Computed values

fcc cobalt by r2SCAN meta-GGA → compression modulus 212 GPa; vs measured: bulk modulus 187 GPa (fcc)
Fe5O2F8 (#4) by r2SCAN+U → compression modulus 120 GPa
CuWO4 (P21/c) by r2SCAN meta-GGA → compression modulus 190 GPa; vs measured: CuWO4 (triclinic cuproscheelite, P-1): bulk modulus 139 GPa (high-pressure powder x-ray diffraction)
Ga2Ta5C3 (#166) by r2SCAN meta-GGA → compression modulus 230 GPa
Ga4NiMn3Lu2 (#21) by MACE-MPA-0 (machine-learned potential) (remark: not the ground state) → compression modulus 87 GPa
BiSrCsBr6 (#149) by DFT (PBEsol) → compression modulus 9 GPa
ZnMg3Se4 (#8) by MACE-MPA-0 (machine-learned potential) → compression modulus 48 GPa
ScGaB2O6 (#148) by r2SCAN meta-GGA → compression modulus 194 GPa
Zn4NiBa2 (#139) by r2SCAN meta-GGA → compression modulus 36 GPa
Ga2ZnPdSr2 (#72) by r2SCAN meta-GGA → compression modulus 41 GPa
titanium orthosilicate (TiSiO4) (#65) by r2SCAN meta-GGA → compression modulus 269 GPa
Y3Co2Si4 (C2/m) by r2SCAN meta-GGA → compression modulus 107 GPa
NiGdGe (#62) by r2SCAN meta-GGA → compression modulus 105 GPa
SnZn8 (#139), at the lattice parameters of Cu8Sn by PET-OMat-S (machine-learned potential) → compression modulus 188 GPa
IrBiSe (#198) by r2SCAN meta-GGA → compression modulus 128 GPa
Ga4Au3Sr (#123) by r2SCAN meta-GGA → compression modulus 79 GPa
Ga2Cu3Ca (#191) by r2SCAN meta-GGA → compression modulus 93 GPa
full-Heusler Ru2TiGe by r2SCAN meta-GGA → compression modulus 250 GPa
neodymium iodate (Nd(IO3)3) (#14) by r2SCAN meta-GGA → compression modulus 37 GPa
AlInCu2Se2S2 (#1) by HISS → compression modulus 71 GPa
Ga2InZnBa (#44) by HSE06 hybrid DFT → compression modulus 46 GPa
TiPN3 (C2/c) by r2SCAN meta-GGA → compression modulus 233 GPa
NiCa2C2 (#15) by r2SCAN meta-GGA → compression modulus 65 GPa
In8ZnSr2 (#123) by r2SCAN meta-GGA → compression modulus 39 GPa
FeTh2B10 (#55) by r2SCAN meta-GGA → compression modulus 216 GPa
Ag3BrI2 (Imm2) by r2SCAN meta-GGA → compression modulus 30 GPa
GaNi2Si3 (#224) by r2SCAN meta-GGA → compression modulus 163 GPa
MgGa2SnAs4 (I-4) by r2SCAN+rVV10 → compression modulus 64 GPa
Al3CuIrNiZr3 (#174) by r2SCAN meta-GGA → compression modulus 149 GPa
germanium selenide (GeSe) (#166) by r2SCAN+rVV10 → compression modulus 33 GPa; vs measured: GeSe (Pnma): bulk modulus 37.9 GPa
Zn3Rh2La2 (#12) by r2SCAN meta-GGA → compression modulus 90 GPa
Mg3TiPt4 (P4/mmm) by r2SCAN meta-GGA → compression modulus 145 GPa